| compound | symmetry | system | experimental value | theory | volume [Å³ per atom] |
|---|---|---|---|---|---|
| TmPdGe | Pnma | - | - | DFT (PBE) | 19.1 |
| LiAu2Bi | Cmcm | - | - | r2SCAN meta-GGA | 20.0 |
| spinel-type lithium molybdate | - | - | Li2MoO4 (R-3): volume = 13.49 Å³/atom (150 K, diffraction) | AM05 | 10.9 |
| In2Cr6Se5S7 | Imm2 | - | - | r2SCAN meta-GGA | 21.6 |
| hcp hafnium | P63/mmc | - | volume = 22.35 Å³/atom (diffraction) | DFT (PBEsol) | 21.5 |
| Mn2AgAu | I4/mmm | - | - | r2SCAN meta-GGA | 16.5 |
| Mo3Al | Pm-3m | - | - | EAM (force field) | 17.4 |
| rock-salt ScS | Fm-3m | - | volume = 17.23 Å³/atom (diffraction) | DFT-LDA | 16.5 |
| tungsten sulfoselenide | P-3m1 | (2,2) superlattice | - | PBE+D3(BJ) | 18.6 |
| vanadium(III) fluoride | Fd-3m | - | VF3 (R-3c): volume = 12.95 Å³/atom (diffraction) | r2SCAN+U+rVV10 | 17.3 |
| manganese(III) oxide | C2/c | - | Mn2O3 (Ia-3): volume = 10.44 Å³/atom (diffraction) | r2SCAN+U | 10.3 |
| Mg2RuAl | F-43m | - | - | r2SCAN meta-GGA | 15.7 |